Computed values

Compound & Space group & System & Functional & Remark & Result & experiment \\
\hline
SnAu2Lu2 & P4/mbm & (110)-oriented surface & r2SCAN & - & surface energy 1.25 J/m² & - \\
TaLi3O4 & P2/c & at 300 K & r2SCAN & - & lattice thermal conductivity 2.8 W/(m K); isotopically pure lattice thermal conductivity 2.8 W/(m K); lattice thermal conductivity in 100 nm grains 2.1 W/(m K); lattice thermal diffusivity 0.85 mm²/s; isochoric heat capacity 3.35 MJ/(m³ K); heat capacity weighted anharmonic linewidth percent of frequency 4.6 & - \\
ZnRu2Y4 & R-3m & - & r2SCAN & - & colour CIELAB (L*) 78; colour CIELAB (a*) 1; colour CIELAB (b*) 4; colour CIELAB (C*) 4 & - \\
ErIr2Si2 & I4/mmm & - & r2SCAN & - & volume 16.2 Å³ per atom & - \\
KScO2 & R-3m & O vacancy & r2SCAN with HSE06 band edges & further charges may be stable & zero phonon line (hole capture at charge +1) 2.77 eV; mean phonon energy (hole capture at charge +1) 56 meV; emission peak if radiative (hole capture at charge +1) 1.76 eV & - \\
K3NiO2 & P41212 & - & r2SCAN & - & lattice constant a 6.024 Å; lattice constant c 13.74 Å & a = 6.028, c = 13.769 Å (single crystal, 50 K, single-crystal X-ray diffraction) \\
3C-SiC(001) contacted by TiNi & - & - & r2SCAN with HSE06 band edges & this method failed its lab check & electron barrier 0.38 eV; hole barrier 1.84 eV & - \\
PaOSeI & R3m & - & r2SCAN+rVV10 & - & volume 24.3 Å³ per atom & - \\
NaSmO2 & R-3m & on the lattice of SmCuO2 & PBEsol & - & density of states within about 0.2 eV of the Fermi level 1.333 states/eV per atom; mean Fermi velocity 0.625 10⁵ m/s; spin polarisation near the Fermi level 99.21 %; largest spin moment on one atom 4.973 μB & - \\
LiTlO2 & I41/amd & - & r2SCAN & - & isochoric specific heat at 298 K 0.358 J/(g K) & - \\
Mo2CH & R-3m & (10-11)-oriented surface & r2SCAN & - & work function 4.14 eV & - \\
CuMo & P63/mmc & - & PET-MAD-S 1.6 (machine-learned potential) & - & formation energy 1.08 eV per atom & - \\
NaCl-type InAs & - & - & HSE06 & - & density of states within about 0.2 eV of the Fermi level 0.492 states/eV per atom; mean Fermi velocity 8.737 10⁵ m/s & - \\
Fe4Y2SiGe3 & Amm2 & - & PET-OMat-S (machine-learned potential) & - & shear modulus (Hill average) 58.38 GPa; Young's modulus (Hill average) 149.8 GPa; highest zone-centre vibration of the computed cell 391.6 cm⁻¹; energy of mixing from YFe2Ge2 and YFe2Si2 in the I4/mmm structure 1.550 meV/atom; Poisson's ratio (Hill average) 0.283; longitudinal speed of sound in a polycrystal 5.330 km/s & - \\
Ag2Te2O7 & Imma & (011)-oriented surface, top layer O, then 2 O & r2SCAN & - & work function 6.03 eV & - \\
K2GeAs2 & Ibam & valence-band holes & r2SCAN with spin–orbit coupling & The undoped crystal's own electrons and holes change the coefficient by 10 μV/K or more up to 10¹⁸ per cm³ at 900 K, and the second set's often at heavier doping and lower temperature too. Those values hang on the gap, and on giving electrons and holes the same relaxation time. r2SCAN usually makes a gap too narrow. HSE06 gives these bands a gap of 1.58 eV & Seebeck coefficient at 300 K (doping 1e+18 per cm³) 569 μV/K; Seebeck coefficient at 300 K (doping 1e+19 per cm³) 372 μV/K; Seebeck coefficient at 300 K (doping 1e+20 per cm³) 190 μV/K; Seebeck coefficient at 300 K (doping 1e+21 per cm³) 66 μV/K & - \\
SrGeTeO6 & P312 & Ge vacancy defect & r2SCAN with HSE06 band edges & - & zero phonon line (hole capture at charge -1) 2.77 eV; relaxation energy (hole capture at charge -1) 1.66 eV; emission peak if radiative (hole capture at charge -1) 1.11 eV; emission width at 300 K (hole capture at charge -1) 0.72 eV & - \\
TaLu3O7 & C2221 & - & r2SCAN & - & strongest Raman line 813 cm-1; strongest Raman line percent of area 28; strongest Raman line efficiency 170 ×10⁻⁹ per cm per sr; total Raman efficiency 590 ×10⁻⁹ per cm per sr; mean electronic permittivity 4.28 & - \\
NaBaP3O9·3H2O & P-1 & - & HSE06 & - & calculated band gap 7.23 eV & - \\
Nb2LaBaO3N3 & P1 & - & HSE06 & - & calculated band gap 1.94 eV & - \\
Zr2S3Te & P3m1 & -0.5% biaxial strain in the (0001) plane & LAK & - & density of states within about 0.2 eV of the Fermi level 0.206 states/eV per atom & - \\
Al7GaCa2 & P4mm & - & r2SCAN & - & states at the Fermi level per eV per atom of its element (Ca 3d) 0.23; states at the Fermi level per eV per atom of its element (Ga 4s) 0.091; states at the Fermi level per eV per atom of its element (Ga 4p) 0.24; states at the Fermi level per eV per atom of its element (Al 3p) 0.19 & - \\
InYTe2 & R3m & - & r2SCAN+rVV10 & - & volume 33.7 Å³ per atom & - \\
SnCu4Ca2Sb3 & P-4m2 & - & r2SCAN & - & plasma frequency 4.05 eV; rms Fermi velocity 7.12 ×10⁵ m/s; resistivity times mean free path 23.1 ×10⁻¹⁶ Ω m²; lowest plasma frequency 1.89 eV; highest plasma frequency 4.77 eV; resistivity times mean free path along best axis 17.2 ×10⁻¹⁶ Ω m² & - \\
Ti4MnIr3 & I4/mmm & - & r2SCAN & metallic, and in good metals electrons carry most of the heat & bulk over shear modulus 3.15; longitudinal sound speed 5.16 km/s; transverse sound speed 2.44 km/s; mean sound speed 2.74 km/s; Debye temperature 335 K; minimum lattice thermal conductivity 0.94 W/(m K) & - \\
HfMg4Sc5 & P4/mmm & - & r2SCAN & - & net magnetic moment 0.00 μB per atom & - \\
VMnRuIr & F-43m & - & r2SCAN & - & elastic constant (C11) 361 GPa; elastic constant (C12) 189 GPa; elastic constant (C44) 137 GPa & - \\
K2GeSi3O9 & P63/m & - & r2SCAN shifted to the HSE06 gap & - & onset of direct absorption at 1 per μm 7.48 eV; calculated onset above band gap 1.19 eV; onset of direct absorption at 10 per μm 8.05 eV; direct absorption at 589 nm 0.00 per μm; efficiency of an ideal solar cell 0.5 μm thick by direct absorption 0.0 % & - \\
LiNiAsO4 & Pnma & - & r2SCAN+U & - & bulk modulus 101 GPa & - \\
ScAsS3 & Pnma & As-site Ge & HSE06 & - & transition level above valence band (+1/0) 0.36 eV; transition level below conduction band (+1/0) 1.23 eV; transition level above valence band (0/-1) 0.51 eV; transition level below conduction band (0/-1) 1.08 eV & - \\
SnY4GeN2 & P-6m2 & Ge/Sn site exchange, charge: 0 & r2SCAN & Another defect let the crystal relax to a form that is 4 meV per atom lower, so the crystal may be unstable, though in a metal so small a gain may come from the sampling of k-points & energy to exchange two nearby atoms 0.19 eV & - \\
GdSbI6 & C2 & - & r2SCAN+rVV10 & - & calculated layer band gap 2.43 eV; calculated layer least direct gap within one spin 2.47 eV; calculated layer band gap with spin-orbit coupling 2.08 eV & - \\